First-principles data

compound & symmetry & functional & effective mass of electrons [m0] & experiment \\
\hline
triclinic C20H10ClFN2O & P-1 & r2SCAN+rVV10 & 8.20 & - \\
trigonal CaCl9Cs3Pb2 & P-3m1 & r2SCAN+rVV10 & 0.73 & - \\
trigonal Cd2Mg2S3Se & P3m1 & GLLB-SC & 0.21 & - \\
triclinic GePuRbS4 & P-1 & r2SCAN+rVV10 & 13.00 & - \\
cubic ordered NaBr0.75Cl0.25 & Pm-3m & r2SCAN+rVV10 & 0.35 & - \\
trigonal AsGa2In4P5 & P3m1 & r2SCAN & 0.08 & - \\
trigonal BaIrO6Sb & P312 & r2SCAN & 30.00 & - \\
tetragonal Na2RaS4Si & I-42m & r2SCAN & 0.49 & - \\
monoclinic Na2O4PuSr & P2/m & r2SCAN & 4.00 & - \\
TeZn & - & HISS & 0.13 & electron mass 0.13 m_e \\
hexagonal Hg2IKO2 & P6_222 & r2SCAN+rVV10 & 0.54 & - \\
triclinic C30H24MnN4O8 & P-1 & r2SCAN+rVV10 & 5.70 & - \\